DFT results

DFT (r2SCAN) gives B2 ScRh (Pm-3m) a plasma frequency of 4.5 eV, an rms Fermi velocity of 0.70 ×10⁶ m/s, a total DOS at the Fermi level (both spins) of 0.26 per eV per atom, an electron-phonon interaction constant λ_el-ph of 0.06, an electron-phonon coupling parameter for transport of 0.07 and a phonon energy at 50% of the integrated transport EPC strength λ_tr of 19 meV. SOGGA predicts that Ba₂CaRuSe₆ (I4/m) has a net magnetic moment μ of 0.02 μB/atom. DFT (r2SCAN) gives Mg₃Cd(CO₃)₄ (R32) a principal component of the electric field gradient at the magnesium site of -0.35 ×10²¹ V/m², a quadrupole asymmetry parameter for magnesium of 0.39, a Mg NQCC (absolute value) of 1.67 MHz, a highest ν_NQR(Mg) of 0.488 MHz, a principal component of the electric field gradient at the cadmium site of -3.35 ×10²¹ V/m² and a quadrupole asymmetry parameter for cadmium of 0.00. DFT (r2SCAN) gives TiW₂Mn (F4̄3m) an ε_2^inter(0.5 eV) of 71, an ε_2^inter(0.75 eV) of 68, an ε_2^inter(1 eV) of 58, an ε_2^inter(1.25 eV) of 49, an ε_2^inter(1.5 eV) of 45 and an ε_2^inter(2 eV) of 30. DFT (r2SCAN) gives Na₄Al₃Ge₃O₁₂Cl (P4̄3n) an average volume of sodium atoms by Bader partitioning of 9.6 Å^3, an average volume of aluminum atoms by Bader partitioning of 3.6 Å^3, an average volume of germanium atoms by Bader partitioning of 8.0 Å^3, an average volume of oxygen atoms by Bader partitioning of 19.6 Å^3 and an average volume of chlorine atoms by Bader partitioning of 45.7 Å^3. r2SCAN+U gives Rb₂CoPdCl₆ (R3̄m) a Co NQCC (absolute value) of 84.7 MHz, a highest ν_NQR(Co) of 18.2 MHz, a principal component of the electric field gradient at the chlorine site of 17.6 ×10²¹ V/m², a quadrupole asymmetry parameter for chlorine of 0.04, a Cl NQCC (absolute value) of 34.8 MHz and a highest ν_NQR(Cl) of 17.4 MHz. r2SCAN+D3(BJ) gives GaAl₄PAs₄ (Imm2) a directional harmonic mean hole mass ⟨1/m_h*⟩⁻¹ of 0.262 m₀. DFT (PBEsol) predicts that CaMg₂Au₂ (I4/mmm) has a lowest ω_opt(Γ) (< 0 if imaginary) of 68.18 cm-1, a basal-plane resistivity due to electron-phonon scattering at room temperature of 9.227 μΩ cm, a ρ_c (phonon-limited, 300 K) of 7.550 μΩ cm, a total EPC strength λ of 0.281 and a mean free path l_e of conduction electrons at room temperature of 14.45 nm. DFT (r2SCAN) predicts that antifluorite magnesium silicide ((110)-plane biaxial strain: +2%) has an atomic volume of 21.8 Å^3/atom. Experiment gives unstrained Mg2Si (Fm-3m) a volume of 21.22 Å³/atom (diffraction). r2SCAN+rVV10 with HSE06 band edges gives Pm-3m TlBr(110) on P63/mmc InGaO3(11-20) a valence band lineup (film measured from the substrate) of 1.29 eV. r2SCAN+rVV10 predicts that Fr₂KInBi₂ (Ibam) has a principal component of the electric field gradient at the francium site of -15.0 ×10²¹ V/m², a quadrupole asymmetry parameter for francium of 0.27, a principal component of the electric field gradient at the potassium site of 2.02 ×10²¹ V/m², a quadrupole asymmetry parameter for potassium of 0.69, a K NQCC (absolute value) of 2.95 MHz and a highest ν_NQR(K) of 1.59 MHz. DFT (r2SCAN) gives TbY₄N₅ (I4/mmm) a conduction-band effective mass parallel to the ab plane of 0.21 m₀ and an electron effective mass along the c axis of 0.23 m₀.